DFT results

1. Ca$_{2}$Au$_{2}$Al$_{3}$ (C2/m): r²SCAN formation energy per atom -0.61 eV atom⁻¹
2. Ti4PdAg (Cmmm): r2SCAN+SOC formation energy per atom -0.24 eV atom⁻¹
3. V$_{7}$Mo$_{3}$Cr$_{2}$ (I4/mmm): r²SCAN formation energy per atom -0.04 eV atom⁻¹
4. WTe$_{3}$O$_{12}$ (R-3): r²SCAN formation energy per atom -1.27 eV atom⁻¹
5. TaNiRhIr (Pmmm): r²SCAN formation energy per atom -0.57 eV atom⁻¹
6. Tl$_{2}$PuSnTe$_{4}$ (P2/m): r2SCAN+rVV10 formation energy per atom -0.65 eV atom⁻¹
7. skutterudite IrSb$_{3}$: PBE+D3 formation energy per atom -0.32 eV atom⁻¹ [measured: formation enthalpy -182 kJ/mol (powder, high-temperature direct synthesis calorimetry)]
8. Rh6Be5As (Cmmm): r²SCAN formation energy per atom -0.65 eV atom⁻¹